According to r2SCAN+rVV10, non-crystalline Ge23Te40Se37 (remark: a learned potential made the glass) has a vibrational entropy at room temperature of 5.34 k_B per atom and a zero point energy E_ZP of 23.8 meV/atom.
According to r2SCAN+U, monoclinic Sr3Co2CmO8 [Cm, No. 8] has a total density of states (TDOS) at E_F of 0.06 per eV per atom, a band-structure Sommerfeld coefficient γ_band of 0.16 ×10⁻⁴ k_B/K per atom, a density ρ of 7.05 g/cm³, a total moment μ_tot of 10 μB per formula unit and a SOC-corrected formation energy of -2.458 eV per atom.
At the r2SCAN, harmonic, at constant volume level, LiN2 [R-3m] shows a constant-volume heat capacity at 298 K (r2SCAN, harmonic approximation) of 54.9 J/(mol K).
According to r2SCAN meta-GGA, tetragonal Y2Pd3ZnAl4 [P-4m2, No. 115] has an energy above the ground-state hull of 58 meV/atom, an E_coh of 4.42 eV per atom, a total density of states (TDOS) at E_F of 0.62 per eV per atom, a band-structure Sommerfeld coefficient γ_band of 14.5 mJ/(mol K²) and a density ρ of 6.04 g/cm³.
At the r2SCAN meta-GGA level, tetragonal LaZn12 [I4/mmm, No. 139] shows an energy above the ground-state hull of 41 meV/atom, an E_coh of 1.88 eV per atom, a total density of states (TDOS) at E_F of 0.21 per eV per atom, a band-structure Sommerfeld coefficient γ_band of 6.5 mJ/(mol K²) and a density ρ of 7.50 g/cm³.
According to r2SCAN meta-GGA, orthorhombic SrBi3CuS6 [Pmc21, No. 26] has a vibrational entropy at 50 K of 68 J/(mol K), a vibrational entropy at 100 K of 166 J/(mol K), a vibrational entropy at 200 K of 317 J/(mol K), a vibrational entropy at 298 K of 417 J/(mol K), a vibrational entropy at 600 K of 603 J/(mol K) and a vibrational entropy at 1000 K of 742 J/(mol K).
According to PBEsol+DMFT at 600 K with a fixed double counting, paramagnetic, tetragonal YCo9Si4 [I4/mcm, No. 140] has a PM-state E_gap (DMFT) of 0.0 eV, a mass enhancement m*/m from DFT+DMFT of 1.69, a DMFT-calculated electronic heat capacity coefficient per f.u. of 87.2 mJ/(mol K²), a largest equal-time local moment along one axis in DMFT of 1.49 Bohr magnetons and a largest dynamically screened local magnetic moment along a single axis in the paramagnetic phase (DMFT) of 0.46 Bohr magnetons. Experiment gives it a band gap of 0 eV (a metal, no gap) and a Sommerfeld coefficient of 200 mJ/(mol K²) (roughly, from the specific heat, on a polycrystal).
According to r2SCAN, quasi-harmonic to first order, at constant pressure, with the electrons' part, if any, tetragonal MgTi4N5 [I4/m, No. 87] has a heat capacity at constant pressure at room temperature (r2SCAN) of 186 J/(mol K).
According to PBEsol+DMFT, AgNi2VS4 [P-42m] has a γ of 67.768 mJ/(mol K²).
At the r2SCAN meta-GGA level, tetragonal Ba2Ag3AuZn4 [P-4m2, No. 115] shows an energy above the ground-state hull of 55 meV/atom, an E_coh of 2.48 eV per atom, a total density of states (TDOS) at E_F of 0.42 per eV per atom, a band-structure Sommerfeld coefficient γ_band of 9.8 mJ/(mol K²), a density ρ of 7.60 g/cm³ and a SOC-corrected formation energy of -0.281 eV per atom.
According to r2SCAN with the coupling to phonons, cubic Laves phase LuAl2 has a r2SCAN Sommerfeld coefficient of 5.28 mJ/(mol K²). Experiment gives it a Sommerfeld coefficient of 5.61 mJ/(mol K²).
At the r2SCAN meta-GGA level, tetragonal NiPt2Cu [I4/mmm, No. 139] shows an energy above the ground-state hull of 2 meV/atom, an E_coh of 5.13 eV per atom, a total density of states (TDOS) at E_F of 0.61 per eV per atom, a band-structure Sommerfeld coefficient γ_band of 5.80 mJ/(mol K²), a density ρ of 15.99 g/cm³ and a SOC-corrected formation energy of -0.143 eV per atom.